zircon-type hafnium silicate (HfSiO4) by PET-OMAD-S (machine-learned potential) => minimum optical phonon frequency ω_min at the Γ point (imaginary modes negative) 145.6 1/cm, average linear CTE at room temperature 2.641 ppm/°C, Grüneisen γ(300 K) 0.666, Cp at room temperature 101.58 J/(mol K), entropy at 298.15 K 92.28 J/(mol K); vs expt.: linear thermal expansion coefficient 3.6 10⁻⁶/K (298 to 1573 K, XRD)
ZrNiGa (space group P-62m) by PBEsol+DMFT => Sommerfeld coefficient γ 2.601 mJ/(mol K²)
tetragonal DyFeSi (space group P4/nmm) by PBEsol+DMFT => Sommerfeld coefficient γ 8.925 mJ/(mol K²)
trigonal TaV8W3 (space group P3m1) by DFT (r2SCAN) => formation energy relative to the convex hull 26 meV atom⁻¹, cohesive energy (E_coh) 5.84 eV/atom, density of states at the Fermi energy 0.53 per eV per atom, bare Sommerfeld coefficient 15.0 mJ/(mol K²), ρ_calc 11.04 g cm⁻³, E_form (SOC) -0.062 eV/atom